DFT results

crystal; space group; system; method; remark; highest-frequency Γ mode without LO–TO splitting [cm-1]; observed
MgIn4SnS8; R3m; -; r2SCAN meta-GGA; without LO-TO splitting; 334; -
Nowotny–Juza LiZnN; -; +1% [111] uniaxial strain, lateral dimensions fixed; GGA-PBEsol; without LO-TO splitting; 478; -
CdZn4Se5; I-4m2; -; r2SCAN meta-GGA; without LO-TO splitting; 236; -
InGaS2; P21/m; -; DFT-LDA; without LO-TO splitting; 426; -
ZrTiGe2O8; Immm, no. 71; -; PET-OMat-S (machine-learned potential); without LO-TO splitting; 779; -
CaY2TiO6; R3, no. 146; -; MACE-MPA-0 (machine-learned potential); without LO-TO splitting; 609; -
Co3CuAl4; P4/mmm, no. 123; -; optPBE-vdW; without LO-TO splitting; 384; -
Na2BaP2; I4/mmm, no. 139; -; PET-OMAD-S (machine-learned potential); without LO-TO splitting; 407; -
ordered Al0.4Sc0.6N; C2/m, no. 12; -; PET-MAD-S 1.6 (machine-learned potential); without LO-TO splitting; 750; -
Sb2Se3; C2/m, no. 12; -; r2SCAN+rVV10; without LO-TO splitting; 209; Sb2Se3 (Pnma): highest zone-centre phonon 213 cm⁻¹ (at 300 K, by Raman spectroscopy, on a single crystal)
YAu3P; I4mm, no. 107; -; PET-OMAD-S (machine-learned potential); without LO-TO splitting; 334; -
Ti3V2W(PO4)6; R3, no. 146; -; r2SCAN+U; without LO-TO splitting; 1205; -